Simulation summary

Rb2PtH6 (Fm-3m) | HSE06 | calculated band gap: 5.08 eV
PtS (P42/mmc), no spin | r²SCAN | ρ: 10.10 g/cm³ | atomisation energy per atom: 4.86 eV atom⁻¹; vs expt.: PtS (P42/mmc): density = 10.04 g/cm³ (300 K), cohesive energy = 4.83 eV per atom
tetragonal sodium yttrium molybdate (#82) | a calculation of effective masses (r²SCAN on HSE06's structure, without spin-orbit coupling) | effective hole mass mh* along the direction of smallest mass: 2.47 mₑ | largest principal effective mass of holes: 12.11 mₑ | VB1–VB2 splitting at the VBM: 0.00 eV | smallest splitting between the lowest and next conduction bands near the conduction band minimum: 0.39 eV | minimum splitting between the top two valence bands near the VBM: 0.00 eV | energy separation between the CBM and the opposite-spin conduction band edge: 0.00 eV
tetragonal YMgPb (#139) | r²SCAN, from the Fermi surface | direction-averaged plasma frequency: 2.97 eV
B2 YZn (#221), +1.5% strain applied along the [001] axis | PBEsol | average volume per atom: 21.9 Å³ per atom; vs expt.: unstrained YZn (Pm-3m): volume = 22.90 Å³/atom (diffraction)
cubic CaCu3Al4O12 (#204) | r²SCAN | ρ: 4.90 g/cm³ | energy above the convex hull of competing phases: 56 meV atom⁻¹ | atomisation energy per atom: 5.31 eV atom⁻¹ | total DOS at the Fermi energy: 0.43 per eV per atom
tetragonal CaNiSi (#129) | r²SCAN+rVV10 | average volume per atom: 18.2 Å³ per atom
HfO2 (Pca21) | PBE with spin-orbit coupling | valence-band-edge spin splitting Δv (PBE): 1 meV | VBM Rashba coupling constant α at the GGA-PBE level: 0.08 eV Å | share of the valence edge's spins on one axis in PBE: 94 % | PBE spin splitting at the conduction band minimum: 80 meV | GGA-PBE valley splitting energy at the top of the valence band: 0.000 meV
Ce3Ga2 (P42/mnm) | PBE | magnetic moment: 0.47 μB/atom
orthorhombic LaLu2Pt2 (#62) | PBEsol | ρ: 11.80 g/cm³ | total DOS at the Fermi energy: 0.75 per eV per atom
Ba7CaTi8O24 (R3m) | HSE06 | calculated band gap: 3.79 eV
Al8C3N4 (R-3m) | r²SCAN+rVV10 | charge-current spin polarization Pj (majority spin positive): 0.0 % | rms group velocity of electrons at the Fermi energy: 4.28 10⁵ m/s | ħω_p (minimum over directions): 0.05 eV | electron mean free path–resistivity product λρ_0: 58.6 10⁻¹⁶ Ω m² | resistivity–mean free path product along the most favorable axis: 39.1 10⁻¹⁶ Ω m² | maximum plasma frequency over all directions: 2.45 eV